Calculated properties

Compound	Symmetry	Method	Result	experiment
Ca3YIn12	P4/mmm	DFT (r2SCAN)	Bader volume averaged over Ca sites 14.4 Å^3; Bader volume averaged over Y sites 17.6 Å^3; Bader volume averaged over In sites 28.7 Å^3	-
Cu3Au-type VPt3	-	DFT (r2SCAN)	mean atomic volume 14.8 Å^3/atom	volume = 14.49 Å³/atom (diffraction)
Ta2CrRu5B2	P4/mbm	DFT (r2SCAN)	unscreened plasma frequency 2.64 eV; √⟨v_F²⟩ 3.11 ×10⁵ m/s; product of electrical resistivity ρ and carrier mean free path λ 25.0 ×10⁻¹⁶ Ω m²; lowest plasma frequency ωp 1.82 eV; maximum Drude plasma frequency 3.79 eV; ρλ along the most favorable axis 12.8 ×10⁻¹⁶ Ω m²	-
LaOsGeSi	P2_1/m	DFT (r2SCAN)	intensity reflection coefficient at 450 nm 44 %; intensity reflection coefficient at 550 nm 44 %; intensity reflection coefficient at 633 nm 43 %; intensity reflection coefficient at 650 nm 43 %	-